{"formula": "orthorhombic perovskite sodium manganese trifluoride", "xc": "SCAN", "shear modulus of a randomly oriented polycrystal [GPa]": 29.4, "isotropic modulus of elasticity E [GPa]": 77.6, "ν (polycrystalline)": 0.318, "stiffness matrix element C11 [GPa]": 133, "stiffness matrix element C12 [GPa]": 46.8, "stiffness matrix element C13 [GPa]": 59.4}
{"formula": "B1 chromium mononitride", "expt.": "Young's modulus 400 GPa (298 K); CrN (Fm-3m): Poisson's ratio 0.22 (film)", "xc": "PBE", "shear modulus of a randomly oriented polycrystal [GPa]": 153, "isotropic modulus of elasticity E [GPa]": 381, "ν (polycrystalline)": 0.247}
{"formula": "MnP-type chromium arsenide", "xc": "vdW-DF3-opt2", "shear modulus of a randomly oriented polycrystal [GPa]": 74.3, "isotropic modulus of elasticity E [GPa]": 177, "ν (polycrystalline)": 0.192, "stiffness matrix element C11 [GPa]": 185, "stiffness matrix element C12 [GPa]": 69.8, "stiffness matrix element C13 [GPa]": 65.0}
{"formula": "CdI2-type cobalt dibromide", "xc": "HSEsol", "shear modulus of a randomly oriented polycrystal [GPa]": 8.49, "isotropic modulus of elasticity E [GPa]": 21.1, "ν (polycrystalline)": 0.244, "stiffness matrix element C11 [GPa]": 68.3, "stiffness matrix element C12 [GPa]": 21.6, "stiffness matrix element C13 [GPa]": 2.0}
{"formula": "FeSiO3", "sg": "Pbca", "expt.": "shear modulus 52 GPa (ferrosilite, 298 K, Voigt-Reuss-Hill average), Poisson's ratio 0.28 (295 K, Voigt-Reuss-Hill average of measured elastic constants)", "xc": "RPBE", "shear modulus of a randomly oriented polycrystal [GPa]": 33.5, "isotropic modulus of elasticity E [GPa]": 88.6, "ν (polycrystalline)": 0.323, "stiffness matrix element C11 [GPa]": 92.7, "stiffness matrix element C12 [GPa]": 53.8, "stiffness matrix element C13 [GPa]": 62.5}
{"formula": "TlCl", "sg": "Pm-3m", "expt.": "shear modulus 9.24 GPa (CsCl type, 300 K, Hill average from single-crystal constants, ultrasonic pulse), Young's modulus 25 GPa, Poisson's ratio 0.33, C11 40.1 GPa (single crystal), C12 15.5 GPa (single crystal)", "xc": "rev-vdW-DF2", "shear modulus of a randomly oriented polycrystal [GPa]": 11.5, "isotropic modulus of elasticity E [GPa]": 30.2, "ν (polycrystalline)": 0.316, "stiffness matrix element C11 [GPa]": 45.8, "stiffness matrix element C12 [GPa]": 18.3, "stiffness matrix element C13 [GPa]": 18.3}
{"formula": "zircon terbium vanadate", "expt.": "C11 240 GPa, C12 55 GPa", "xc": "r²SCAN+D3", "shear modulus of a randomly oriented polycrystal [GPa]": 53.2, "isotropic modulus of elasticity E [GPa]": 142, "ν (polycrystalline)": 0.338, "stiffness matrix element C11 [GPa]": 268, "stiffness matrix element C12 [GPa]": 50.6, "stiffness matrix element C13 [GPa]": 90.6}
{"formula": "half-Heusler CoZrSb", "expt.": "Young's modulus 207 GPa (half-Heusler, polycrystal, PEM)", "xc": "OFR2", "shear modulus of a randomly oriented polycrystal [GPa]": 84.4, "isotropic modulus of elasticity E [GPa]": 213, "ν (polycrystalline)": 0.260, "stiffness matrix element C11 [GPa]": 291, "stiffness matrix element C12 [GPa]": 75.6, "stiffness matrix element C13 [GPa]": 75.6}
{"formula": "chrysoberyl (beryllium aluminum oxide)", "expt.": "shear modulus 158.58 GPa (olivine, 298 K, Hill average from single-crystal constants, ultrasonic pulse), Young's modulus 470 GPa (chrysoberyl, single crystal, approximate value), Poisson's ratio 0.3", "xc": "rev-vdW-DF2", "shear modulus of a randomly oriented polycrystal [GPa]": 152, "isotropic modulus of elasticity E [GPa]": 371, "ν (polycrystalline)": 0.219, "stiffness matrix element C11 [GPa]": 414, "stiffness matrix element C12 [GPa]": 117, "stiffness matrix element C13 [GPa]": 103}
{"formula": "LiLuF4", "sg": "I41/a", "xc": "rVV10", "shear modulus of a randomly oriented polycrystal [GPa]": 33.8, "isotropic modulus of elasticity E [GPa]": 90.0, "ν (polycrystalline)": 0.332, "stiffness matrix element C11 [GPa]": 130, "stiffness matrix element C12 [GPa]": 58.4, "stiffness matrix element C13 [GPa]": 66.0}
{"formula": "rhombohedral LaAlO3", "sg": "R-3c", "expt.": "C11 337 GPa (Brillouin scattering and ultrasound), C12 151 GPa (Brillouin scattering and ultrasound), C13 93 GPa (Brillouin scattering and ultrasound)", "xc": "LAK", "shear modulus of a randomly oriented polycrystal [GPa]": 123, "isotropic modulus of elasticity E [GPa]": 306, "ν (polycrystalline)": 0.240, "stiffness matrix element C11 [GPa]": 373, "stiffness matrix element C12 [GPa]": 124, "stiffness matrix element C13 [GPa]": 86.3}
{"formula": "KCN", "sg": "Pmmn", "xc": "PBE", "shear modulus of a randomly oriented polycrystal [GPa]": 5.31, "isotropic modulus of elasticity E [GPa]": 14.3, "ν (polycrystalline)": 0.343}
{"formula": "β-dimolybdenum nitride", "expt.": "Mo2N (fcc, Fm-3m): Young's modulus 401 GPa (film, nanoindentation)", "xc": "r²SCAN+D4", "shear modulus of a randomly oriented polycrystal [GPa]": 96.9, "isotropic modulus of elasticity E [GPa]": 265, "ν (polycrystalline)": 0.364, "stiffness matrix element C11 [GPa]": 578, "stiffness matrix element C12 [GPa]": 163, "stiffness matrix element C13 [GPa]": 255}
{"formula": "sperrylite (platinum diarsenide)", "xc": "PBE", "shear modulus of a randomly oriented polycrystal [GPa]": 84.0, "isotropic modulus of elasticity E [GPa]": 209, "ν (polycrystalline)": 0.244, "stiffness matrix element C11 [GPa]": 291, "stiffness matrix element C12 [GPa]": 59.0, "stiffness matrix element C13 [GPa]": 59.0}
{"formula": "tetragonal barium tungstate", "xc": "revPBE", "shear modulus of a randomly oriented polycrystal [GPa]": 20.7, "isotropic modulus of elasticity E [GPa]": 54.2, "ν (polycrystalline)": 0.310, "stiffness matrix element C11 [GPa]": 78.2, "stiffness matrix element C12 [GPa]": 37.5, "stiffness matrix element C13 [GPa]": 33.0}
{"formula": "clinopyroxene CrLiGe2O6", "sg": "P2_1/c, monoclinic", "xc": "PBE+D3", "shear modulus of a randomly oriented polycrystal [GPa]": 57.1, "isotropic modulus of elasticity E [GPa]": 145, "ν (polycrystalline)": 0.270, "stiffness matrix element C11 [GPa]": 192, "stiffness matrix element C12 [GPa]": 82.6, "stiffness matrix element C13 [GPa]": 70.1}
{"formula": "rock salt yttrium monosulfide", "expt.": "shear modulus 48.9 GPa (from the elastic constants, on a single crystal), Young's modulus 125.5 GPa (single crystal, isotropic average of ultrasonic single-crystal elastic constants), Poisson's ratio 0.284 (NaCl type, polycrystal), C11 250 GPa, C12 20 GPa", "xc": "vdW-DF-cx", "shear modulus of a randomly oriented polycrystal [GPa]": 47.3, "isotropic modulus of elasticity E [GPa]": 123, "ν (polycrystalline)": 0.302, "stiffness matrix element C11 [GPa]": 261, "stiffness matrix element C12 [GPa]": 24.9, "stiffness matrix element C13 [GPa]": 24.9}
{"formula": "scheelite-type CaMoO4", "sg": "I41/a", "expt.": "shear modulus 39.84 GPa (293 K, Hill average from single-crystal elastic constants), Young's modulus 103 GPa, Poisson's ratio 0.29, C11 144.7 GPa (tetragonal, single crystal, 298 K), C12 66 GPa (tetragonal 4/m, single crystal), C13 44.6 GPa (single crystal)", "xc": "optB86b-vdW", "shear modulus of a randomly oriented polycrystal [GPa]": 38.8, "isotropic modulus of elasticity E [GPa]": 101, "ν (polycrystalline)": 0.297, "stiffness matrix element C11 [GPa]": 147, "stiffness matrix element C12 [GPa]": 64.1, "stiffness matrix element C13 [GPa]": 49.1}
{"formula": "TmPO4", "sg": "I41/amd", "expt.": "Young's modulus 162 GPa (polycrystal, 98% dense), Poisson's ratio 0.303 (polycrystal, 98% dense)", "xc": "rev-vdW-DF2", "shear modulus of a randomly oriented polycrystal [GPa]": 71.7, "isotropic modulus of elasticity E [GPa]": 187, "ν (polycrystalline)": 0.302, "stiffness matrix element C11 [GPa]": 299, "stiffness matrix element C12 [GPa]": 32.5, "stiffness matrix element C13 [GPa]": 101}
{"formula": "Ru3Ba4O10", "sg": "Cmce, orthorhombic", "xc": "r²SCANh", "shear modulus of a randomly oriented polycrystal [GPa]": 51.2, "isotropic modulus of elasticity E [GPa]": 133, "ν (polycrystalline)": 0.301, "stiffness matrix element C11 [GPa]": 192, "stiffness matrix element C12 [GPa]": 78.1, "stiffness matrix element C13 [GPa]": 69.7}
{"formula": "tetraberyllium boride", "sg": "P4/nmm, tetragonal", "expt.": "shear modulus 135 GPa (ceramic, contains BeO and BeB2 impurities and some porosity), Poisson's ratio 0.094 (ceramic, 1.5% voids)", "xc": "r²SCAN+D3", "shear modulus of a randomly oriented polycrystal [GPa]": 167, "isotropic modulus of elasticity E [GPa]": 362, "ν (polycrystalline)": 0.0826, "stiffness matrix element C11 [GPa]": 401, "stiffness matrix element C12 [GPa]": -20.4, "stiffness matrix element C13 [GPa]": 50.7}
{"formula": "NbN", "sg": "Fm-3m", "expt.": "shear modulus 165 GPa (Voigt average of elastic constants measured by neutron scattering), Young's modulus 360 GPa (cubic, 298 K), Poisson's ratio 0.26 (sound velocity), C11 608 GPa (295 K, neutron scattering), C12 134 GPa (295 K, neutron scattering)", "xc": "vdW-DF3-opt2", "shear modulus of a randomly oriented polycrystal [GPa]": 134, "isotropic modulus of elasticity E [GPa]": 353, "ν (polycrystalline)": 0.318, "stiffness matrix element C11 [GPa]": 714, "stiffness matrix element C12 [GPa]": 128, "stiffness matrix element C13 [GPa]": 128}
{"formula": "cubic CsPbCl3", "sg": "Pm-3m", "expt.": "shear modulus 5.67 GPa (cubic perovskite, 323 K, Hill average of single-crystal constants, pulse ultrasonic elastic constants), Poisson's ratio 0.373 (cubic perovskite, single crystal, 323 K, isotropic Hill average from single-crystal elastic constants, ultrasonic pulse)", "xc": "r²SCANh", "shear modulus of a randomly oriented polycrystal [GPa]": 10.5, "isotropic modulus of elasticity E [GPa]": 27.6, "ν (polycrystalline)": 0.313, "stiffness matrix element C11 [GPa]": 57.2, "stiffness matrix element C12 [GPa]": 8.4, "stiffness matrix element C13 [GPa]": 8.4}
{"formula": "β-palladium hydride", "xc": "revPBE", "shear modulus of a randomly oriented polycrystal [GPa]": 34.7, "isotropic modulus of elasticity E [GPa]": 97.2, "ν (polycrystalline)": 0.401, "stiffness matrix element C11 [GPa]": 184, "stiffness matrix element C12 [GPa]": 153, "stiffness matrix element C13 [GPa]": 153}